Calculations on a neutral Ca monovacancy in CaGe in Cmcm (calcium chemical potential at its upper limit) with r2SCAN meta-GGA yield a formation energy of 2.0 eV. With r2SCAN meta-GGA, we obtain for Mn3Se2S2 in P-1 an elastic constant (C44) of 28.2 GPa, an elastic constant (C55) of 24.5 GPa, an elastic constant (C66) of 30.0 GPa, an elastic constant (C14) of -4.3 GPa, an elastic constant (C15) of 13.7 GPa and an elastic constant (C16) of -13.5 GPa. With r2SCAN meta-GGA, we obtain for La2Ga in Pnma a bulk modulus of 42 GPa. With r2SCAN+rVV10 shifted to the HSE06 gap, we obtain for Cs3InAs2 in Ibam a refractive index at long wavelengths of 2.65, an electronic permittivity of 7.03, a refractive index at 589 nm of 3.16, a birefringence at long wavelengths of 0.175, a birefringence at 589 nm of 0.388 and an onset of direct absorption at 1 per μm of 1.44 eV. With r2SCAN meta-GGA, we obtain for La5Ru19P12 in P-62m a plasma frequency of 1.88 eV, a rms Fermi velocity of 2.15 ×10⁵ m/s, a resistivity times mean free path of 32.2 ×10⁻¹⁶ Ω m², a lowest plasma frequency of 1.15 eV, a highest plasma frequency of 2.82 eV and a resistivity times mean free path along best axis of 14.8 ×10⁻¹⁶ Ω m². Calculations on Ba3Mg4Pd4 in Immm with r2SCAN meta-GGA yield a mean Bader basin volume (Ba) of 27.2 Å³, a mean Bader basin volume (Mg) of 9.7 Å³ and a mean Bader basin volume (Pd) of 39.7 Å³. Calculations on a (100) slab of BaPdO3 in C2/m (14.6-Å-thick slab) with HSE06 hybrid DFT yield a surface energy of 0.4 J/m2. With r2SCAN+rVV10, we obtain for BaCu2Te2 in Pnma (at 300 K) a frequency below which heat is carried (50%) of 45 cm-1 and a frequency below which heat is carried (90%) of 100 cm-1. Calculations on electrons as charge carriers in Bi4V2O11 in Cm with HSE06 + SOC yield a Seebeck coefficient at 300 K (doping 1e+18 per cm³) of -489 μV/K, a Seebeck coefficient at 300 K (doping 1e+19 per cm³) of -295 μV/K, a Seebeck coefficient at 300 K (doping 1e+20 per cm³) of -128 μV/K and a Seebeck coefficient at 300 K (doping 1e+21 per cm³) of -31 μV/K. With r2SCAN meta-GGA, we obtain for SrCa2Mg in P4mm a bulk modulus of 19 GPa. Calculations on Sb substituting for Te (next to 2 Cd and 2 Hg) in Cd3HgSe2Te2 in Cm (1 in 8) with HSE06 hybrid DFT yield a calculated widest gap near the Fermi level of 0.520 eV and a calculated gap between filled and empty levels of 0.000 eV. Calculations on Si on As's site in Ba3(AsO4)2 in R-3m (in the growth that favours it most) with r2SCAN with HSE06 band edges (remark: further charges may be stable) yield a formation energy with Fermi level at valence band top (charge 0) of 1.46 eV and a formation energy with Fermi level at valence band top (charge -1) of 3.03 eV. With r2SCAN meta-GGA, we obtain for Co–Ta metallic glass (50 at.% Co and 50 at.% Ta) (remark: a learned potential made the glass; this method failed its lab check) a vibrational thermal conductivity at 300 K of 0.52 W/(m K). With rev-vdW-DF2, we obtain for NbReTe4 in Pmmn a volume of 26 Å³/atom. Calculations on Ba2MgSe3 in Pnma with r2SCAN+rVV10 yield a volume of 31 Å³/atom. With r2SCAN meta-GGA, we obtain for Cl substituting for B (9-fold site) in Ba2Pd5B4 in C2/m (1 in 12) a density of states within about 0.4 eV of the Fermi level of 0.262 states/eV per atom. Calculations on Na3Sr2OsO6 in C2/m with r2SCAN meta-GGA yield a calculated band gap of 1.7 eV. With HSE06 + SOC, we obtain for mobile holes (h⁺) in AsS2 in P-1 a highest power factor over relaxation time (300 K) of 25 ×10¹⁰ W/(m K² s), a highest power factor over relaxation time (600 K) of 52 ×10¹⁰ W/(m K² s) and a highest power factor over relaxation time (900 K) of 70 ×10¹⁰ W/(m K² s). Calculations on a (111) slab of chalcopyrite CuInSe2 with r2SCAN meta-GGA yield a surface energy of 0.5 J/m2. Calculations on ordered ScSe0.25S0.75 in Cmmm with r2SCAN meta-GGA yield a colour CIELAB (L*) of 81, a colour CIELAB (a*) of -7, a colour CIELAB (b*) of 41 and a colour CIELAB (C*) of 42. With CAM-B3LYP, we obtain for Gd2Cl3 in C2/m a largest spin moment on one atom of 7.024 μB. When Gd2Cl3 (phase not stated) is measured, the ordered moment is 5.5 μB (single crystal, for Gd, Gd1 site (octahedra bases), not saturated at 14.5 K, neutron diffraction). With HISS, we obtain for a (100) slab of Rh2Pd13 in P-1 (9.0-Å-thick slab) a work function of 4.8 eV. Calculations on CaPtAl5 in P4/mmm with r2SCAN meta-GGA yield an elastic constant (C11) of 201 GPa, an elastic constant (C12) of 24.3 GPa, an elastic constant (C13) of 45.6 GPa, an elastic constant (C33) of 172 GPa, an elastic constant (C44) of 64.9 GPa and an elastic constant (C66) of 45.6 GPa. With GGA-PBEsol, we obtain for AlTaO4 in Cmmm a volume of 10 Å³/atom. In the lab, AlTaO4 (C2/m) shows a volume of 11.73 Å³/atom (diffraction).